The ionization energy of scandium is 6.56 eV.

The ionization energy of americium is 5.97 eV.

For iron, the ionization energy is 7.90 eV.

The measured ionization energy of cobalt is 7.88 eV.